[r2SCAN+rVV10] CoAl(110)/B-terminated Ta2B(001): work of separation = 4.25 J m-2, work of adhesion (capped at twice the metal surface energy) = 4.25 J m-2, wetting angle = 54 degrees, equilibrium interfacial distance d_0 = 1.52 angstrom
[DFT (PBEsol)] Cs2PbTe4Zn2 (space group C2/m, no. 12): atomic volume = 35.3 Å³/atom
[r2SCAN+rVV10] F-43m CdS(110) on F-43m AlAs(110): valence band offset ΔE_v (positive if lower in the substrate) = -0.91 eV
[r2SCAN+rVV10] C15H12Br2N2O3 (space group Cc, no. 9): splitting of the top two valence bands = 0.00 eV
[DFT (r2SCAN)] rhodium sesquisulfide (space group R-3c, no. 167): elastic constant C11 = 259 GPa, elastic constant C12 = 107 GPa, elastic constant C13 = 116 GPa, elastic constant C33 = 198 GPa, elastic constant C44 = 112 GPa, elastic constant C14 = -17.1 GPa
[r2SCAN+U+rVV10] ferrous bromide (space group C2/m, no. 12): a-axis hole effective mass = 1.7 mₑ, effective mass of holes in the b direction = 4.5 mₑ, hole eff. mass (c direction) = 45 mₑ
[DFT (r2SCAN)] As2LaPt2 (space group P4/nmm, no. 129): average La Bader charge = 1.68 e, average Pt Bader charge = -0.76 e, average As Bader charge = -0.08 e
[hybrid DFT (HSE06)] IrLa4NSe2 (space group P2/m, no. 10): calculated bandgap = 0.00 eV
[DFT (r2SCAN)] AgLa2Ni (space group P2_1/m, no. 11): average La Bader charge = 1.20 e, average Ni Bader charge = -1.33 e, average Ag Bader charge = -1.07 e
[r2SCAN+U] melilite CoO7Si2Sr2: elastic constant C11 = 155 GPa, elastic constant C12 = 82.9 GPa, elastic constant C13 = 61.3 GPa, elastic constant C33 = 149 GPa, elastic constant C44 = 40.5 GPa, elastic constant C66 = 51.7 GPa
[DFT (r2SCAN)] Pt/InGaAs2(110) contact: interface energy E_int = -0.556 J m-2
[DFT (r2SCAN)] Au5CrPd6 (space group P2/m, no. 10): elastic constant C11 = 243 GPa, elastic constant C12 = 146 GPa, elastic constant C13 = 111 GPa, elastic constant C22 = 216 GPa, elastic constant C23 = 132 GPa, elastic constant C33 = 254 GPa
[DFT (r2SCAN)] Fe2MgO6S2Sr4 (space group P-4m2, no. 115), T/K = 300: third- to second-order force ratio F_3/F_2 in percent at classical thermal displacements = 16, four-phonon percentage of the total scattering rate of heat-carrying phonons = 7, coherences' conductivity κ_C as a percentage of total lattice thermal conductivity = 8
[r2SCAN+rVV10] tetragonal Ba2SnO4(001)/hexagonal WSe2(0001): work of separation = 0.404 J m-2, shortest film–substrate distance = 3.46 angstrom, interface dipole potential step ΔV = -0.464 eV
[r2SCAN+rVV10] chromium sulfur bromide (space group Pmmn, no. 59): B/G ratio = 1.30, longitudinal sound velocity = 4.06 km/s, transverse acoustic velocity = 2.50 km/s, Debye sound velocity v_D = 2.76 km/s, T_Debye = 293 K, κ_ph,min = 0.64 W/mK [measured: Debye temperature 245 K (single crystal, calorimetric, T^3 term of specific heat)]
[DFT (r2SCAN)] BiIrMg2O8 (space group Cmmm, no. 65) (remark: may be too low, without LO-TO splitting): maximum phonon frequency = 791 cm⁻¹
[DFT (r2SCAN)] Cs3NaZn2Sn2 (space group Pm): E_hull = 46 meV/atom, cohesive energy = 1.78 eV per atom, mass density = 4.05 g/cc, formation energy E_f calculated with spin–orbit coupling (SOC) = -0.211 eV per atom
[hybrid DFT (HSE06)] amorphous La2O3, Y on La's site (remark: this method failed its lab check; a learned potential made the glass; the carrier often lies away from the defect): standard deviation of the (0/-1) charge transition level above the VBM across sites = 0.14 eV
[PET-OMat-S (machine-learned potential)] Pt2RhZn (space group Cmmm, no. 65), -4.5% (001) biaxial strain (remark: without LO-TO splitting): ω_max(Γ) = 249 cm⁻¹
[DFT (r2SCAN)] InLaMg11 (space group C2/m, no. 12): resistivity × MFP, worst axis = 25.6 ×10⁻¹⁶ Ω m²
[r2SCAN shifted to the HSE06 gap] Cu2H2KO10S2 (space group C2/m, no. 12): n_∞ = 1.93, high-frequency dielectric constant ε_∞ = 3.73, n(589 nm) = 2.26, Δn (long-wavelength limit) = 0.410, 589 nm birefringence = 0.918, lowest photon energy with direct absorption coefficient α_dir ≥ 1 μm⁻¹ = 2.21 eV
[DFT (r2SCAN)] Pb6Hg2TeSSe6 (space group I4mm): mass density = 8.282 g/cc, average nearest-neighbor distance ⟨d_NN⟩ = 2.931 angstrom, a-axis lattice constant = 6.149 angstrom, lattice parameter c = 24.16 angstrom, mean distance d_avg of the 6 nearest atoms from the Hg site = 3.014 angstrom
[DFT (r2SCAN)] AgMgZr2 (space group P4mm, no. 99): modulus of rigidity = 37.3 GPa, Young's modulus E = 96.6 GPa, ν = 0.29, mass density = 6.15 g/cc, bulk modulus (K) = 77.6 GPa, Ranganathan–Ostoja-Starzewski anisotropy index = 1.4
[r2SCAN+rVV10 with HSE06 band edges] rhombohedral GeSb2Te4(0001)/tetragonal Bi2O2Se(103) heterojunction: valence band offset ΔE_v (positive if lower in the substrate) = 0.740 eV
[r2SCAN+SOC] KMgSb (space group P4/nmm, no. 129), mobile electrons: 900 K Seebeck coefficient when doped to 1e+18 carriers per cubic centimeter = -569 uV/K, 900 K Seebeck coefficient when doped to 1e+19 carriers per cubic centimeter = -375 uV/K, 900 K Seebeck coefficient when doped to 1e+20 carriers per cubic centimeter = -210 uV/K, 900 K Seebeck coefficient when doped to 1e+21 carriers per cubic centimeter = -123 uV/K
[DFT (r2SCAN)] AsSc4Te3 (space group Pm-3m, no. 221): modulus of rigidity = 40 GPa, Young's modulus E = 101 GPa
[DFT (r2SCAN)] DyFe4Si2 (space group Pnnm, no. 58) (remark: 4f moments left out): largest local moment = 2.57 Bohr magnetons, J_s = 1.07 T, absolute DOS spin polarization at E_F = 26 %, energy advantage of parallel spin alignment over the best alternative arrangement = 6 meV per magnetic atom
[PET-OMAD-S (machine-learned potential)] AlHgSeTe3Tl (space group P1, no. 1): formation energy per atom = -0.25 eV per atom
[r2SCAN+rVV10] Al2BrITe2 (space group Cm, no. 8): average Al Bader charge = 2.08 e, average Te Bader charge = -1.32 e, average I Bader charge = -0.72 e, average Br Bader charge = -0.80 e
[r2SCAN+rVV10] Ga4GeSb2Se (space group I-42m, no. 121): occupied Se 4p band centre relative to the VBM = -3.92 eV
[DFT (r2SCAN)] Hg3Zr5 (space group P4/mmm, no. 123): average imaginary part of the interband relative permittivity (800–2500 nm) = 34
[r2SCAN+rVV10] RuSbTe4 (space group Pm, no. 6), non-spin-polarized: formation energy per atom = -0.22 eV per atom